First-principles data

| crystal | symmetry | system | method | result | lab value |
|---|---|---|---|---|---|
| BeCu2BrCl3 | Cm | - | PBEsol | lowest optical phonon at the zone centre (negative if imaginary) 55.22 cm⁻¹ | - |
| KTi6C4O4 | P21/m | - | r2SCAN | formation energy -1.94 eV/atom | - |
| cubic PrPt₄In | F4̄3m | - | r2SCAN | shear modulus 51.1 GPa; Young's modulus 139 GPa; Poisson ratio 0.36; density 15.2 g/cm³; hydrostatic bulk modulus 168 GPa; universal anisotropy index 0.22 | - |
| Tl2URu3O12 | P1 | - | r2SCAN | states at the Fermi level 0.16 per eV per atom | - |
| monoclinic Sr₂ZrOsO₆ | C2/m | - | r2SCAN | formation energy -2.78 eV/atom | - |
| monoclinic Ba₃Au₃Zn₈ | C2/m | - | r2SCAN | volume 22.9 Å³/atom | - |
| monoclinic Ti₂Au₅As₂ | P2₁/m | - | r2SCAN+rVV10 | formation energy -0.44 eV/atom | - |
| Ti2Mn2Ir2GeSi | P-4m2 | - | r2SCAN | field gradient Vzz (Ge) 0.21 ×10²¹ V/m²; field gradient's asymmetry (Ge) 0.00 | - |
| rhombohedral Sr₄N₂Cl | R3̄m | - | r2SCAN+rVV10 | volume 25.6 Å³/atom | - |
| Ba5SrAu4 | C2/m | - | r2SCAN | resistivity times mean free path along worst axis 40.8 ×10⁻¹⁶ Ω m² | - |
| tetragonal BaZn₂Al₆ | P4/mmm | - | r2SCAN | volume 19.9 Å³/atom | - |
| HfZr2Pt4Sb4 | I-42m | at 600 K | r2SCAN | frequency below which heat is carried (50%) 41 cm-1; frequency below which heat is carried (90%) 94 cm-1 | - |
| R-3m RbLuS2(0001) on P63/mmc InSe(0001) | - | - | r2SCAN+rVV10 with HSE06 band edges | valence offset (film less substrate) 1.34 eV; conduction offset (film less substrate) 3.45 eV | - |
| orthorhombic CuMgPtO₄ | Imma | - | r2SCAN | theoretical band gap 0.00 eV | - |
| cubic BaSr₇Ti₈O₂₄ | Pm3̄m | - | r2SCAN | work of adhesion to Pd(001) by r2SCAN 1.41 J/m²; wetting ratio with Pd(001) by r2SCAN 0.40 | - |
| tetragonal VRh₄Zn₂In | P4/mmm | - | r2SCAN | field gradient Vzz (In) -1.17 ×10²¹ V/m²; field gradient's asymmetry (In) 0.00; quadrupole coupling size (In) 21.9 MHz; highest NQR line (In) 3.65 MHz | - |
| geikielite (MgTiO3) | R-3 | -4.5% uniaxial strain along [0001] | r2SCAN | volume 9.9 Å³/atom | unstrained MgTiO3 (R-3): volume 10.26 Å³/atom (diffraction) |
| PdNi2Sn4 | R-3m | at 8 GPa | PBEsol | lowest optical phonon at the zone centre (negative if imaginary) 92.26 cm⁻¹ | - |
| CdBr₂(0001) [4H polytype]/La₂Si₂O₇(001) stack | - | - | r2SCAN+rVV10 with HSE06 band edges | valence offset (film less substrate) -1.01 eV; conduction offset (film less substrate) -4.07 eV | - |
| CaMgAuGa | Cmc21 | - | r2SCAN | quadrupole coupling size (Mg) 4.75 MHz; highest NQR line (Mg) 1.38 MHz; field gradient Vzz (Ga) -2.80 ×10²¹ V/m²; field gradient's asymmetry (Ga) 0.75; quadrupole coupling size (Ga) 11.6 MHz; highest NQR line (Ga) 6.30 MHz | - |
| monoclinic OsSbS (001) | P2₁/c | Sb-terminated, with S beneath | r2SCAN | work function 4.69 eV | - |
| trigonal InAlW₂O₈ | P3̄m1 | - | MACE-MPA-0 (machine-learned potential) | shear modulus (Hill average) 31.34 GPa; Young's modulus (Hill average) 75.97 GPa; elastic constant C11 136.0 GPa; elastic constant C12 49.63 GPa; elastic constant C13 15.42 GPa; elastic constant C33 41.93 GPa | - |
| orthorhombic Sr₂Pt₄Ga₃As | C222 | neutral Pt self-interstitial, 30 atoms/cell | MS1 | density of states within about 0.4 eV of the Fermi level 0.388 states/eV per atom | - |
| TiVZn4 | P4/mmm | - | r2SCAN | density of states within about 0.2 eV of the Fermi level 0.567 states/eV per atom; Drude plasma energy (mean over directions) 4.831 eV; Drude plasma energy (in the basal plane) 5.251 eV; Drude plasma energy (along c) 3.857 eV; resistivity times mean free path, ρλ (mean over directions) 10.85 10⁻¹⁶ Ω m²; resistivity times mean free path, ρλ (in the basal plane) 9.095 10⁻¹⁶ Ω m² | - |
| cubic Hf₃GeO₈ | P4̄3m | Hf-site vacancy, in the growth limit that most favours this defect | r2SCAN with HSE06 band edges | formation energy with Fermi level at valence band top (charge +2) 5.25 eV; formation energy with Fermi level at valence band top (charge +1) 6.33 eV; formation energy with Fermi level at valence band top (charge -1) 8.63 eV; formation energy with Fermi level at valence band top (charge -4) 14.10 eV | - |
| triclinic V₄OF₁₁ | P1 | - | r2SCAN+U and HSE06 | strongest infrared line 505 cm-1; strongest infrared line's intensity 1158 km/mol; total infrared intensity 7936 km/mol; highest polar longitudinal frequency 849 cm-1 | - |
| tetragonal Sr₂Au₄GaSi₃ | P4̄m2 | - | r2SCAN | mean Bader basin volume (Sr) 17.9 Å³; mean Bader basin volume (Au) 25.0 Å³; mean Bader basin volume (Ga) 16.0 Å³; mean Bader basin volume (Si) 16.7 Å³ | - |
| monoclinic SrCaLaSbO₆ | Pc | - | r2SCAN shifted to the HSE06 gap | refractive index at 589 nm (nearly perpendicular to the ab plane) 1.91; refractive index at 589 nm (along b) 1.93; refractive index at 589 nm (at 8° from a) 1.93 | - |
| monoclinic C₁₅H₁₆FeO₂ | P2₁ | - | r2SCAN+rVV10 shifted to the HSE06 gap | refractive index at 589 nm (at 14° from a) 1.69; refractive index at 589 nm (along b) 1.75; refractive index at 589 nm (at 23° from c) 1.77 | - |
| orthorhombic Ca₅Sn₂Bi₆ | Pbam | - | r2SCAN+rVV10 | mean Bader charge (Ca) 1.40 e; mean Bader charge (Sn) -0.05 e; mean Bader charge (Bi) -1.15 e | - |
| MgFeSiO₄ olivine | - | temperature: 600 K | r2SCAN+U | frequency below which heat is carried (50%) 96 cm-1; frequency below which heat is carried (90%) 296 cm-1 | - |
| rhombohedral KGdSeS | R3m | - | r2SCAN+rVV10 | energy above hull 4 meV/atom; cohesive energy 4.84 eV/atom; density 4.63 g/cm³ | - |